Calculated properties

LaNiPdSn₂ (P4/nmm, #129) by r²SCAN → partial DOS of La 5d states at EF per eV and La atom 0.77, partial DOS of La 4f states at EF per eV and La atom 0.092, partial DOS of Ni 3d states at EF per eV and Ni atom 0.50, partial DOS of Pd 4d states at EF per eV and Pd atom 0.31, partial DOS of Sn 5s states at EF per eV and Sn atom 0.045, partial DOS of Sn 5p states at EF per eV and Sn atom 0.42
PbSc₃Te₆ (C2/m, #12) by PBEsol → formation energy per atom -0.95 eV/atom
SrAs₂O₄ (C2, #5), (60-1) face, outermost layer As (out of SrAsO), subsurface O, AsO, O, SrAsO, O, AsO, O, SrO (out of SrAsO) and SrAsO by r2SCAN+rVV10 → calculated electronic band gap of the surface 3.97 eV
Sc₂MgIn (Cmcm, #63) by r²SCAN → formation energy per atom -0.36 eV/atom
AgGaTeSe (I2₁2₁2₁, #24) by GW (G0W0 from r2SCAN) → quasiparticle residue at the top of the valence band 0.76, quasi-particle pole strength at the conduction band bottom 0.78
ZnTlAlSe₃Te (P1, #1) by HSE06 → average volume per atom 28.0 Å³/atom
V4O7F5 (C2) by r2SCAN+U → average Bader volume of V 6.5 Å3, average Bader volume of O 14.1 Å3, average Bader volume of F 13.3 Å3
Mo(110)/trigonal SiO₂(10-10) interface by r2SCAN+rVV10 → shortest interatomic distance across the interface 2.10 Å
C14H11AgN6O3 (P-1) by r2SCAN+rVV10 → mean Bader effective charge QB of Ag 0.65 e, mean Bader effective charge QB of C 0.35 e, mean Bader effective charge QB of O -0.59 e, mean Bader effective charge QB of N -0.93 e, mean Bader effective charge QB of H 0.17 e
Zn₄Ga₉Al₁₁ (Cmmm, #65) by r²SCAN → principal component of the electric field gradient at the zinc site -1.73 ×10²¹ V/m², η of the EFG at Zn 0.52, modulus of the zinc nuclear quadrupole coupling e²Qq/h 5.11 MHz, frequency of the uppermost Zn NQR line 1.46 MHz
SrPtAl2 (P21/m) by PBEsol → K0 64 GPa
Cs₂RbSrSiS₄I (P2₁/c, #14) by r²SCAN → formation energy per atom -1.63 eV/atom
hexagonal BN(0001) on SnS₂(0001) by r2SCAN+rVV10 with HSE06 band edges → VBO (BN relative to SnS₂) 0.826 eV, CBO (BN relative to SnS₂) 4.06 eV
FePd (I4₁/amd, #141), ε_biax = -0.5% in the (001) plane by r²SCAN → total magnetic moment per atom 1.76 Bohr magnetons per atom; vs measured: unstrained Fe0.5Pd0.5 (alloy, Fm-3m): saturation moment per atom = 1.586 μB
CsCuO (Cmcm) by r²SCAN → shear elastic modulus 7 GPa, modulus of elasticity 20 GPa
ScNi₄As₂ (P4₂/mnm, #136) by r²SCAN → λ 0.26, percentage of the electron-phonon coupling constant λ from the three lowest branches 14 %, superconducting Tc 0.00 K, anisotropic superconducting transition temperature 0.00 K, electronic heat capacity coefficient renormalised by electron-phonon coupling 11 mJ/(K² mol of formula units), N(EF) for both spins 0.52 per eV per atom